First ionisation energy
- lithium: 520 kJ/mol
- fluorine: 1681 kJ/mol
- lutetium: 524 kJ/mol
- iodine: 1008 kJ/mol